Calculated properties

At the DFT-r2SCAN level, In4ZnAu (#123) shows a mean Bader effective charge QB of Au of -1.08 e, a mean Bader effective charge QB of Zn of -0.30 e and a mean Bader effective charge QB of In of 0.34 e.

According to an index that was given by hand, Al4C2SeS (#82) (gap: HSE06, wavelength: 193, period: 100, width: 30, height: 150) (remark: with an index that was given by hand) has a wire-grid extinction ratio (ER) at λ = 193 nm of 27.1 dB, a wire grid polarizer transmission (193 nm) of 28 %, a n (film, λ = 193 nm) of 2.13 and a thin-film extinction coefficient (k) at λ = 193 nm of 1.88.

According to r2SCAN+rVV10, OsFrF6 (#166) has a maximum local spin moment of 1.671 μ_B.

At the DFT-r2SCAN level, Sr2Ga3Al4Si (P-4m2) shows an ε′(633 nm) of 9.6 and an ε2 at 633 nm of 28.

As measured, unstrained PbS (cubic, Fm-3m) has a density of 7.6 g/cm³ (298 K). At the r2SCAN+rVV10 level, rock-salt lead sulphide (uniaxial [110] strain of -1.5%) shows a crystallographic density Dx of 7.619 g cm⁻³, a mean distance to the closest neighbouring atom of 2.962 Å, a d_min(S–first shell) of 2.962 Å, a longest S–X distance (X = first-shell neighbor) of 2.972 Å and a mean ε_trans of 0.487 %.

According to TM, SnZr3 (#59) has a density of states within about 0.2 eV of the Fermi energy of 0.824 states/eV per atom.

According to DFT-HSE06, VSnInCl6 (#149) has a calculated direct gap Eg^dir of 1.71 eV and a calculated band gap in the presence of spin-orbit coupling of 1.65 eV.

At the DFT-r2SCAN level, MgPd5In2 (I4/mmm) shows a density of states at the Fermi energy of 0.33 per eV per atom.

According to r2SCAN+rVV10, C16H17N3O3 (#2) has an effective electron mass in the a direction of 3.5 m0.

According to DFT-HSE06, La2Si2As2P3H (P21) has a calculated direct gap Eg^dir of 0.86 eV.

According to r2SCAN+rVV10 shifted to the HSE06 gap, ZrFeCsSe3 (#11) has a refractive index (589 nm, 22° from c) of 2.55, a refractive index at 589 nm in a direction 48° from the a axis of 3.13 and a refractive index for 589 nm light polarised parallel to the b-axis of 3.72.

Measurements on InNbO4 (P2/c) find a volume of 11.96 Å³/atom (diffraction). According to DFT-PBEsol, indium niobate (InNbO4) (#216) has a cell volume per atom of 29.2 Å3/atom.